Reported measurements

Se (hexagonal (hP3), P3121, 3 atoms per cell) | measured | conventional cell volume 81.86 Å³
NaMnSb (Cu2Sb type, P4/nmm, Z = 2) | measured | conventional cell volume 151.5 Å³
NH4I (tetragonal (B25), P4/nmm, 12 atoms per cell, low-temperature phase, below -42.5 °C) | measured | conventional cell volume 166.9 Å³
Zn(CN)2 (P-43m, Z = 2) | measured | conventional cell volume 205.9 Å³
C8H20Br2CoO6 (P-1, 37 atoms per cell, 173 K, diffraction) | measured | conventional cell volume 362.8 Å³
SrPb3 (P4/mmm, Z = 1, diffraction) | measured | conventional cell volume 123.4 Å³
Gd2Rh3Al9 (Cmcm, Z = 4, single crystal, 293 K, single-crystal X-ray diffraction) | measured | conventional cell volume 949.3 Å³
USi2Pt2 (P4/nmm, Z = 2, diffraction) | measured | conventional cell volume 170.7 Å³
TiTe2 (CdI2 type (C6), P-3m1, Z = 1) | measured | conventional cell volume 80.13 Å³
HfNCl (beta (SmSI-type), R-3m, hexagonal axes, 18 atoms per cell, hexagonal setting, powder XRD) | measured | conventional cell volume 307.6 Å³
Ba5Eu8Zn4O21 (I4/m, Z = 2, diffraction) | measured | conventional cell volume 1127 Å³
MnGa2Co (Fm-3m, 16 atoms per cell, 6 K, neutron powder diffraction) | measured | conventional cell volume 196.1 Å³